First-principles data

Hf2SSeTe2 (Imm2) by r²SCAN (remark: without LO-TO splitting) => highest zone-center phonon frequency 255 cm⁻¹
La3As2Bi (P-3m1, trigonal) by HSE06 (remark: without LO-TO splitting) => highest zone-center phonon frequency 176 cm⁻¹
white tin (Sn) by PBEsol (remark: without LO-TO splitting) => highest zone-center phonon frequency 132 cm⁻¹ [lab value: highest zone-centre phonon = 125.1 cm⁻¹ (beta-Sn, body-centred tetragonal, 300 K, Raman scattering)]
Gd5Pb3 (P6_3/mcm, hexagonal) by r²SCAN (remark: without LO-TO splitting) => highest zone-center phonon frequency 145 cm⁻¹
Zn2ZrO4 (Pbam, orthorhombic) by PBEsol (remark: without LO-TO splitting) => highest zone-center phonon frequency 670 cm⁻¹
La3ScO (Pm-3m, cubic) by PBEsol (remark: without LO-TO splitting) => highest zone-center phonon frequency 321 cm⁻¹
PbSi2Ge3 (Imm2, orthorhombic) by PET-OMAD-S (machine-learned potential) (remark: without LO-TO splitting) => highest zone-center phonon frequency 379 cm⁻¹
Ag2CdPbS2Se2 (Fmm2, orthorhombic) by r²SCAN (remark: without LO-TO splitting) => highest zone-center phonon frequency 267 cm⁻¹
Mg2InIrO6 (R3, rhombohedral) by r²SCAN (remark: without LO-TO splitting) => highest zone-center phonon frequency 707 cm⁻¹
Mo2Co3Ni3 (P-6m2, hexagonal) by PET-OMat-S (machine-learned potential) (remark: without LO-TO splitting) => highest zone-center phonon frequency 269 cm⁻¹
CaMg2Se3 (Immm, orthorhombic) by PBEsol (remark: without LO-TO splitting) => highest zone-center phonon frequency 246 cm⁻¹
ZnHg4Se2Te3 (I-4m2), on the lattice of CdHg4Se2Te3 by PET-MAD-S 1.6 (machine-learned potential) (remark: without LO-TO splitting) => highest zone-center phonon frequency 172 cm⁻¹
SrMo2(PO4)3 (P-1, triclinic) by r2SCAN+U (remark: without LO-TO splitting) => highest zone-center phonon frequency 1192 cm⁻¹
InCrSnF6 (P3m1, trigonal) by r2SCAN+U+rVV10 (remark: without LO-TO splitting) => highest zone-center phonon frequency 542 cm⁻¹
ordered TiNbSe0.5S0.5 (Imma, orthorhombic), +1.12% shear, axes [010] and [001] by rVV10 (remark: without LO-TO splitting) => highest zone-center phonon frequency 312 cm⁻¹
InBiTa2O8 (P-1, triclinic), -1.6% isotropic strain within the (001) plane by PBEsol (remark: without LO-TO splitting) => highest zone-center phonon frequency 854 cm⁻¹
1T-HfSe2 (P-3m1, trigonal), uniaxial [11-20] strain of -0.8% by PET-OMAD-S+D3(BJ) (machine-learned potential) (remark: without LO-TO splitting) => highest zone-center phonon frequency 225 cm⁻¹
Sc3Pd2Mg (P4/mmm, tetragonal) by PET-OMat-S (machine-learned potential) (remark: without LO-TO splitting) => highest zone-center phonon frequency 272 cm⁻¹
ordered Sr2Sn0.5Ge0.5O4 (C2/m, monoclinic) by SevenNet-0 (machine-learned potential) (remark: without LO-TO splitting) => highest zone-center phonon frequency 702 cm⁻¹
AuBiO4 (I-4, tetragonal) by PET-MAD-S 1.6 (machine-learned potential) (remark: without LO-TO splitting) => highest zone-center phonon frequency 610 cm⁻¹
ordered In0.2Ga0.8P0.6As0.4 (I-4m2, tetragonal) by GFN1-xTB (tight binding) (remark: without LO-TO splitting) => highest zone-center phonon frequency 335 cm⁻¹
La2YScSe6 (P2_1/c, monoclinic) by r2SCAN+rVV10 (remark: without LO-TO splitting) => highest zone-center phonon frequency 253 cm⁻¹
Ta2CrCu (Fm-3m) by LDA (remark: without LO-TO splitting) => highest zone-center phonon frequency 241 cm⁻¹
Cu2HgSiSe4 (I-42m) by r²SCAN (remark: without LO-TO splitting) => highest zone-center phonon frequency 404 cm⁻¹